B2 RuGa [#221], biaxial ε$_{∥}$ = -1.5%, (001) plane by PET-OMAD-S (machine-learned potential) -> cell volume per atom 13 A^3/atom; vs experiment: unstrained RuGa (Pm-3m): volume 13.64 Å³/atom (diffraction)
monoclinic C$_{2}$H$_{4}$N$_{4}$ [#14], under an applied pressure of 0.5 GPa by CHGNet 0.3.0+D3(BJ) (machine-learned potential) -> cell volume per atom 10 A^3/atom; vs experiment: C2H4N4 (P21/c) at ambient pressure: volume 10.23 Å³/atom (200 K, diffraction)
orthorhombic indium(I) selenide [#42], under an applied pressure of 1.5 GPa by DFT-LDA -> cell volume per atom 25 A^3/atom
Ba3Bi2 [P-3m1] by r2SCAN+rVV10 -> cell volume per atom 46 A^3/atom
tetragonal VCr$_{7}$ [#139], under an applied pressure of 6 GPa by r²SCAN -> cell volume per atom 11 A^3/atom
orthorhombic Ge$_{2}$S$_{2}$TeSe [#26] by r2SCAN+D3(BJ) -> cell volume per atom 23 A^3/atom
K2Zn(SO4)2 [P21/c] by r²SCAN -> cell volume per atom 15 A^3/atom; vs experiment: volume 14.58 Å³/atom (293 K, diffraction)
MgInGaO4 [R3m] by r2SCANh -> cell volume per atom 12 A^3/atom
monoclinic FeRu$_{2}$Ir$_{6}$ [#12] by r²SCAN -> cell volume per atom 14 A^3/atom
rhombohedral Na$_{4}$TaNb$_{3}$N$_{8}$ [#166] by r²SCAN -> cell volume per atom 12 A^3/atom
beta-germanium nitride by PET-OMat (a learned potential that was trained on PBE), at its own relaxed structure and not DFT's -> cell volume per atom 13 A^3/atom
tetragonal CaAg$_{2}$InS$_{4}$ [#121] by r²SCAN -> cell volume per atom 22 A^3/atom
rhombohedral Ga$_{3}$AlBP$_{5}$ [#160], uniaxial strain ∥ [11$\bar{2}$0]: -2.25% by GFN1-xTB (tight binding) -> cell volume per atom 20 A^3/atom
Co12Pd4N3 [P4/mmm] by r²SCAN -> cell volume per atom 11 A^3/atom
orthorhombic Ti$_{2}$Cl$_{3}$Br$_{3}$ [#38] by r2SCAN+D3(BJ) -> cell volume per atom 26 A^3/atom
layered perovskite distrontium ruthenate [#139] by B3LYP -> cell volume per atom 14 A^3/atom; vs experiment: volume 13.56 Å³/atom (diffraction)
triclinic K$_{4}$PaO$_{5}$ [#2] by r²SCAN -> cell volume per atom 18 A^3/atom
Mo3O5 [P21/c] by r2SCAN+U -> cell volume per atom 12 A^3/atom
monoclinic KTlZrS$_{3}$ [#11] by r2SCAN+rVV10 -> cell volume per atom 25 A^3/atom
orthorhombic Sr$_{6}$Pd$_{5}$ [#71] by r²SCAN -> cell volume per atom 28 A^3/atom
rutile vanadium dioxide by r²SCAN -> cell volume per atom 10 A^3/atom; vs experiment: volume 9.77 Å³/atom (diffraction)
livingstonite HgSb$_{4}$S$_{8}$ by PBE+D3 -> cell volume per atom 23 A^3/atom; vs experiment: volume 24.06 Å³/atom (diffraction)
Sr3Cu3(PO4)4 [P21/c] by r²SCAN -> cell volume per atom 13 A^3/atom
SnMoSe4 [Cm] by r2SCAN+rVV10 -> cell volume per atom 23 A^3/atom
monoclinic NaLi$_{2}$VSi$_{4}$O$_{12}$ [#4] by r²SCAN -> cell volume per atom 11 A^3/atom
monoclinic vanadium(III) metaphosphate [#9] by r2SCAN+U -> cell volume per atom 12 A^3/atom
Ba2BiMnO6 [Fm-3m] by r2SCAN+U -> cell volume per atom 14 A^3/atom
HgCrAsO6 [P312] by r2SCAN+U -> cell volume per atom 11 A^3/atom
monoclinic iron(III) tantalate [#12] by r2SCAN+U -> cell volume per atom 13 A^3/atom
monoclinic Ag$_{2}$HgPbS$_{2}$Te$_{2}$ [#5], uniaxial strain ∥ [010]: +2% by GGA-PBEsol -> cell volume per atom 29 A^3/atom
LiSr2TaN3F [Pbca] by r²SCAN -> cell volume per atom 15 A^3/atom
tetragonal AgGaSn$_{2}$P$_{4}$ [#82] by r²SCAN -> cell volume per atom 23 A^3/atom